Task: estimate the rev-vdW-DF2 result for L21 NbRu$_2$Al (+1% biaxial strain parallel to (001)).
Answer: lowest optical phonon frequency at Γ (imaginary shown as negative) 194.0 1/cm

Q: What does PET-OMAD-S (machine-learned potential) give for ordered Ge$_{0.5}$Si$_{0.5}$S$_2$ (space group I$\bar{4}$, #82)?
A: The lowest optical phonon frequency at Γ (imaginary shown as negative) is 99.26 1/cm.

Q: What does r2SCAN give for ordered Cd$_{0.8}$Zn$_{0.2}$Se (space group I$\bar{4}$m2, #119)?
A: The lowest optical phonon frequency at Γ (imaginary shown as negative) is 34.70 1/cm, the average lattice thermal conductivity at 300 K is 5.178 W/m·K, the κ$_L$ (⊥ c, 300 K) is 5.614 W/m·K and the directionally averaged lattice thermal conductivity at 300 K without isotope scattering is 5.267 W/m·K.

Task: estimate the r2SCAN result for Al2MoVN4 (space group P3m1).
Answer: lowest optical phonon frequency at Γ (imaginary shown as negative) -39.51 1/cm

Task: estimate the r2SCAN result for Cu$_2$ZnO$_4$ (space group I4$_1$/amd, #141).
Answer: lowest optical phonon frequency at Γ (imaginary shown as negative) 89.34 1/cm, average lattice thermal conductivity at 300 K 23.43 W/m·K, κ$_L$ (⊥ c, 300 K) 32.01 W/m·K, κ$_L$ along the c axis at 300 K 6.276 W/m·K and directionally averaged lattice thermal conductivity at 300 K without isotope scattering 24.33 W/m·K

Q: What does r2SCAN give for CuHg$_2$AlSe$_4$ (space group I$\bar{4}$2m, #121)?
A: The lowest optical phonon frequency at Γ (imaginary shown as negative) is 33.30 1/cm, the average lattice thermal conductivity at 300 K is 1.056 W/m·K, the κ$_L$ (⊥ c, 300 K) is 1.222 W/m·K, the κ$_L$ along the c axis at 300 K is 0.723 W/m·K and the directionally averaged lattice thermal conductivity at 300 K without isotope scattering is 1.059 W/m·K.

Task: estimate the rigid-ion Morse (force field) result for TiO2 (space group I4/mmm).
Answer: lowest optical phonon frequency at Γ (imaginary shown as negative) 42.12 1/cm

Q: What does PBEsol give for MoWGe$_2$Si$_2$ (space group C2/m, #12)?
A: The lowest optical phonon frequency at Γ (imaginary shown as negative) is 133.4 1/cm, the electron-phonon coupling constant λ is 0.123 and the electronic mean free path at T = 300 K is 23.27 nm.

Task: estimate the r2SCAN result for Ga$_2$Al$_4$N$_5$P (space group P3m1, #156) ((11$\bar{2}$0) in-plane biaxial strain of +2.25%, no out-of-plane cell relaxation).
Answer: lowest optical phonon frequency at Γ (imaginary shown as negative) 76.10 1/cm

Task: estimate the PBEsol result for Cs2KRbAu2P2 (space group Pm) (at 8 GPa).
Answer: lowest optical phonon frequency at Γ (imaginary shown as negative) 50.17 1/cm

Q: What does PBEsol give for Ga$_2$AlP$_3$ (space group P3m1, #156)?
A: The lowest optical phonon frequency at Γ (imaginary shown as negative) is 49.34 1/cm.

Q: What does HSE06 give for Zr$_4$AuGaN$_2$ (space group P$\bar{6}$m2, #187)?
A: The lowest optical phonon frequency at Γ (imaginary shown as negative) is 66.24 1/cm.

Task: estimate the r2SCAN result for zinc-blende beryllium selenide (-2.4% biaxial strain parallel to (111)).
Answer: lowest optical phonon frequency at Γ (imaginary shown as negative) 504.8 1/cm

Task: estimate the PBEsol result for Ga$_3$N$_2$Sb (space group Cm, #8).
Answer: lowest optical phonon frequency at Γ (imaginary shown as negative) 53.50 1/cm

Q: What does PBEsol give for chalcopyrite CuGaS2 (space group I-42d)?
A: The lowest optical phonon frequency at Γ (imaginary shown as negative) is 81.36 1/cm.

Q: What does LDA+U give for LiFeF$_6$ (space group R$\bar{3}$, #148) (sheared by +5.4% between the [0001] and [11$\bar{2}$0] axes) (remark: doubtful: it relaxed to a cell whose proportions differ from the given one's by over 8%)?
A: The lowest optical phonon frequency at Γ (imaginary shown as negative) is 147.8 1/cm.

Task: estimate the r2SCAN result for chalcopyrite magnesium silicon diphosphide (space group I$\bar{4}$2d, #122).
Answer: lowest optical phonon frequency at Γ (imaginary shown as negative) 132.5 1/cm, average electronic part of the relative permittivity 7.715 and static refractive index n(0) averaged over directions 2.777
When it is measured, the electronic permittivity is 7.622 (single crystal, along c, ellipsometry).

Q: What does PBEsol give for GdSnN (space group P4/nmm, #129) (at 0.5 GPa)?
A: The lowest optical phonon frequency at Γ (imaginary shown as negative) is 38.70 1/cm.

Q: What does MACE-MPA-0 (machine-learned potential) give for TaVCu$_6$Zn$_4$ (space group I4/mmm, #139)?
A: The lowest optical phonon frequency at Γ (imaginary shown as negative) is 77.75 1/cm.

Task: estimate the LDA result for TiCd$_2$Sn (space group P4/mmm, #123).
Answer: lowest optical phonon frequency at Γ (imaginary shown as negative) 104.5 1/cm

Q: What does MACE-MPA-0 (machine-learned potential) give for BiRhLaO6 (space group P312)?
A: The lowest optical phonon frequency at Γ (imaginary shown as negative) is 97.41 1/cm.

Task: estimate the PBEsol result for HfZr$_4$Au (space group P4/mmm, #123).
Answer: lowest optical phonon frequency at Γ (imaginary shown as negative) 53.09 1/cm

Task: estimate the r2SCAN result for chalcopyrite zinc germanium diphosphide (sheared by +2.25% between the [100] and [001] axes).
Answer: lowest optical phonon frequency at Γ (imaginary shown as negative) 101.4 1/cm, average electronic part of the relative permittivity 10.58 and static refractive index n(0) averaged over directions 3.252
As measured, unstrained ZnGeP2 (chalcopyrite, I-42d) has an electronic permittivity of 10.07 and a refractive index of 3.09.

Q: What does PBEsol give for ordered SnS0.25Se0.25Te0.5 (space group R-3m) (under an applied pressure of 6 GPa)?
A: The lowest optical phonon frequency at Γ (imaginary shown as negative) is 57.38 1/cm.

Q: What does PBEsol give for Sr2OPo (space group P4/nmm) (+4.5% shear strain between [001] and [110])?
A: The lowest optical phonon frequency at Γ (imaginary shown as negative) is 38.80 1/cm, the average electronic part of the relative permittivity is 6.093 and the static refractive index n(0) averaged over directions is 2.468.

Q: What does optB88-vdW give for SnMg$_3$SeTe$_3$ (space group Pmm2, #25)?
A: The lowest optical phonon frequency at Γ (imaginary shown as negative) is 29.80 1/cm.

Task: estimate the MACE-MPA-0 (machine-learned potential) result for CaSc$_2$ZrO$_6$ (space group R$\bar{3}$, #148).
Answer: lowest optical phonon frequency at Γ (imaginary shown as negative) 148.1 1/cm

Q: What does PET-OMat-S (machine-learned potential) give for AuSn2 (space group Pnnm) (+3% biaxial strain in the (010) plane) (remark: doubtful: it relaxed to a cell whose proportions differ from the given one's by over 8%)?
A: The lowest optical phonon frequency at Γ (imaginary shown as negative) is 32.18 1/cm.

Q: What does rVV10 give for WSTe (space group C2/m)?
A: The lowest optical phonon frequency at Γ (imaginary shown as negative) is -176.3 1/cm.

Q: What does r2SCAN give for antiperovskite AuCa3N?
A: The lowest optical phonon frequency at Γ (imaginary shown as negative) is 68.36 1/cm.

Task: estimate the PBEsol result for Na$_2$LaTlI$_6$ (space group R3, #146).
Answer: lowest optical phonon frequency at Γ (imaginary shown as negative) 23.71 1/cm, average electronic part of the relative permittivity 4.219, static refractive index n(0) averaged over directions 2.054 and birefringence (n$_e$ − n$_o$) 0.009

Q: What does r2SCAN give for Ba$_2$Au$_2$Sn (space group Immm, #71) (+1.5% biaxial strain parallel to (100))?
A: The lowest optical phonon frequency at Γ (imaginary shown as negative) is 51.21 1/cm.